Computed values

r2SCAN shifted to the HSE06 gap predicts that ZnMgGeO4 in P4_122, tetragonal has a refractive index n (λ → ∞) of 1.83, an optical permittivity ε_opt of 3.36, an index of refraction n for 589 nm light of 1.86, a birefringence Δn at long wavelengths of 0.002, a Δn(589 nm) of 0.002 and a reciprocal dispersive power of 44.

DFT-r2SCAN gives Au3Mg5 in P6_3/mcm, hexagonal a width of the hyperbolic frequency range of 0.00 eV and a mean imaginary dielectric constant ε₂ due to interband transitions at wavelengths of 800 to 2500 nm of 65.

DFT-r2SCAN gives CuPd5Sc4 in P4/mmm, tetragonal a volume per atom of 17 A^3/atom.

DFT-r2SCAN predicts that BaSn3 in P63/mmc has a volume per atom of 32 A^3/atom. In experiments on it, the volume is 30.93 Å³/atom (120 K, diffraction).

DFT-r2SCAN predicts that VMg2LaN4 in Pmn2_1, orthorhombic (remark: signs depend on the cell's orientation) has a Pockels coefficient r33 of 5.03 pm/V, a Pockels coefficient r51 of -2.05 pm/V, a Pockels coefficient r13 of -1.27 pm/V, a Pockels coefficient r42 of -0.82 pm/V and a Pockels coefficient r23 of -0.73 pm/V.

r2SCAN+rVV10 gives amorphous La90Al10 oxide (remark: a learned potential made the glass; this method failed its lab check; its conductivities tend to be low) an Allen-Feldman thermal conductivity at 100 K of 0.431 W/m·K, an Allen-Feldman thermal conductivity at 150 K of 0.556 W/m·K, an Allen-Feldman thermal conductivity at 200 K of 0.632 W/m·K, an Allen-Feldman thermal conductivity at 250 K of 0.680 W/m·K, an Allen-Feldman thermal conductivity at 400 K of 0.747 W/m·K and an Allen-Feldman thermal conductivity at 500 K of 0.765 W/m·K.

r2SCAN+rVV10 with HSE06 band edges gives a substitutional Dy impurity at the Ca site (Dy_Ca) in Al2CaBa2P4 in C2/m, monoclinic (remark: 4f levels left out) a (0/+) charge transition level above the VBM of 1.00 eV and a (0/+) charge transition level below the CBM of 0.02 eV.

r2SCAN+rVV10 predicts that RuRb2Cl4F2 in C2/m, monoclinic has a Rb-site V_zz of -0.68 ×10²¹ V/m², a (V_xx − V_yy)/V_zz at the Rb site of 0.49, an absolute value of eQV_zz/h at the rubidium nucleus of 2.21 MHz, a highest Rb NQR frequency of 1.15 MHz, a Ru-site V_zz of 16.5 ×10²¹ V/m² and a (V_xx − V_yy)/V_zz at the Ru site of 0.06.

DFT-PBEsol predicts that SnCd3S4 in I-42m, tetragonal (keeping the Cd3SnSe4 lattice) has an ε_s of 14.

DFT-HSE06 predicts that Y2SmNa3S6 in C2/m, monoclinic (remark: 4f levels left out) has a calculated lowest direct bandgap of 3.55 eV.

DFT-HSE06 gives Ge on Ga's site next to a vacancy of Ga in β-Ga2O3 in C2/m (remark: the host may rearrange around v_Ga(-2); v_Ga can rearrange into a lower defect) a binding energy E_b (energy cost of separating the pair) for Fermi level in the middle of the gap of 1.73 eV.

HSE06+SOC predicts that the GaAs0.875P0.125–AlAs0.6875P0.3125 heterointerface grown on AlAs0.6875P0.3125(001) has a conduction band offset E_c(second layer) − E_c(first layer) of -0.175 eV, a valence band offset E_v(first layer) − E_v(second layer) of 0.696 eV, a calculated band gap of the first layer of 1.49 eV and a calculated band gap of the second layer of 2.01 eV.

DFT-r2SCAN gives Mn2Cu2Rb2Te3S in C2, monoclinic (remark: not the ground state) a magnetization M of 1.0 μB/atom.

DFT-r2SCAN predicts that Pt2MoGe2Si in Pmc2_1, orthorhombic (remark: metallic, and in good metals electrons carry most of the heat) has a K/G of 2.16, a longitudinal sound velocity v_L of 5.08 km/s, a transverse sound velocity of 2.72 km/s, a Debye velocity of 3.04 km/s, a Debye temp. of 362 K and a glass limit of κ_lat of 0.94 W/m·K.

DFT-r2SCAN gives Mg3HgO4 in P-4m2, tetragonal (remark: without LO-TO splitting) a highest optical phonon frequency at Γ of 625 cm^-1.

r2SCAN+SOC predicts that Ca7TaSi2N9 in P21/m has a spin splitting ΔE_VB of 0.00 meV, a valence-band spin-splitting constant of 0.00 eV Å, a conduction-band spin splitting of 0.00 meV and a conduction-band spin-splitting coefficient α of 0.00 eV Å.